DFT results

[r2SCAN+U+rVV10] Bi2Fe2O5 (space group I4/mmm): net magnetic moment = 0.00 μB per atom
[r2SCAN+rVV10] Ge2Pb3Si3 (space group Pmm2): density of states within about 0.4 eV of the Fermi level = 0.197 states/eV per atom
[DFT (r2SCAN)] Gd2O6Ru (space group C2/c): net magnetic moment = 0.00 μB per atom
[DFT (r2SCAN)] a-Al2O3 covered by largely disordered VZr, with 7 O/nm² at the interface (remark: a learned potential made the glass; this method failed its lab check): effective work function = 3.866 eV
[hybrid DFT (HSE06)] Ge2Ni2RuTi (space group P4mm) (remark: without LO-TO splitting): highest zone-center phonon frequency = 327 cm⁻¹
[r2SCAN+U] CrFO4P (space group C2/c): elastic constant (C46) = -12.5 GPa
[hybrid DFT (HSE06)] InS5SbSr2 (space group Cmc21): theoretical least direct gap = 2.42 eV, theoretical band gap with spin-orbit coupling = 1.87 eV, theoretical least direct gap with spin-orbit coupling = 2.37 eV
[DFT (PBEsol)] Ca2Ga4InZn3 (space group C222), zirconium at the calcium position (Zr_Ca), 1 in 6: substitution energy = 1.01 eV
[DFT (r2SCAN)] chalcopyrite magnesium silicon arsenide, gallium at the magnesium position (Ga_Mg), 1 in 16: lattice constant a = 5.906 Å, lattice constant c = 10.71 Å, mean distance from the doped site to its 4 nearest neighbours = 2.549 Å, change in volume per atom = -0.191 %
[PBE+U] F6FePdSr (space group P-31c): lattice constant a = 5.750 Å, lattice constant c = 10.17 Å
[TM] As2NbSi2Ti (space group P4mm): formation energy = -0.77 eV per atom
[DFT (r2SCAN)] a-ZrO2 covered by Au (remark: a learned potential made the glass): work function of the parted electrode = 5.140 eV, unrelaxed work of separation = 0.396 J/m²
[DFT (r2SCAN)] Rh5BeGa4 (space group P4/mmm): states at the Fermi level per eV per atom of its element (Rh 4d) = 0.26, states at the Fermi level per eV per atom of its element (Ga 4s) = 0.038, states at the Fermi level per eV per atom of its element (Ga 4p) = 0.084
[hybrid DFT (HSE06)] MgPb4S5 (space group R-3m), -1.5% uniaxial strain along [11-20]: volume = 24.5 Å³ per atom
[PBE+D3] layered perovskite Sr2RuO4 (space group I4/mmm): net magnetic moment = 0.00 μB per atom
[DFT (r2SCAN)] GaGd3O6 (space group Cmc21) (remark: without scattering by spins): lattice thermal conductivity along a at 300 K by the Boltzmann equation in r2SCAN = 4.85 W/(m K), lattice thermal conductivity along b at 300 K by the Boltzmann equation in r2SCAN = 4.06 W/(m K), lattice thermal conductivity along c at 300 K by the Boltzmann equation in r2SCAN = 6.23 W/(m K), mean lattice thermal conductivity with one isotope of each element at 300 K by the Boltzmann equation in r2SCAN = 5.07 W/(m K), lattice thermal conductivity in its best direction at 300 K by the Boltzmann equation in r2SCAN = 6.23 W/(m K) [observed: thermal conductivity 3.2 W/(m K) (polycrystal, 98% dense, 295 K, laser flash)]
[r2SCAN+rVV10] GaGeKTe3 (space group Cmcm): field gradient Vzz (K) = -0.27 ×10²¹ V/m², field gradient's asymmetry (K) = 0.24, quadrupole coupling size (K) = 0.389 MHz, highest NQR line (K) = 0.197 MHz, field gradient Vzz (Ga) = -4.91 ×10²¹ V/m², field gradient's asymmetry (Ga) = 0.42
[r2SCAN+rVV10] CsK2InBr6 (space group R3): hole mass (in the ab plane) = 15 m_e, hole mass (along c) = 11 m_e
[r2SCAN+rVV10 shifted to the HSE06 gap] F4GeZn (space group P-1): onset of direct absorption at 1 per μm = 5.65 eV, theoretical onset above band gap = 0.36 eV, onset of direct absorption at 10 per μm = 5.96 eV, direct absorption at 589 nm = 0.00 per μm, efficiency of an ideal solar cell 0.5 μm thick by direct absorption = 0.0 %
[DFT (r2SCAN)] Cl5LiNa2Zn (space group Cmc21): formation energy = -1.82 eV per atom
[DFT (r2SCAN)] Ge3Ir4La2Sc (space group P-4m2): formation energy = -0.93 eV per atom
[DFT (r2SCAN)] C2NbTi3 (space group R-3m): bulk modulus = 159 GPa
[DFT (r2SCAN)] MnRh5 (space group P4/mmm): largest spin moment within a sphere = 3.61 μB
[DFT (r2SCAN)] ordered La3In0.75Ga0.25 (space group P4/mmm): resistivity times mean free path along worst axis = 18.7 ×10⁻¹⁶ Ω m², spin polarisation of current = -5 %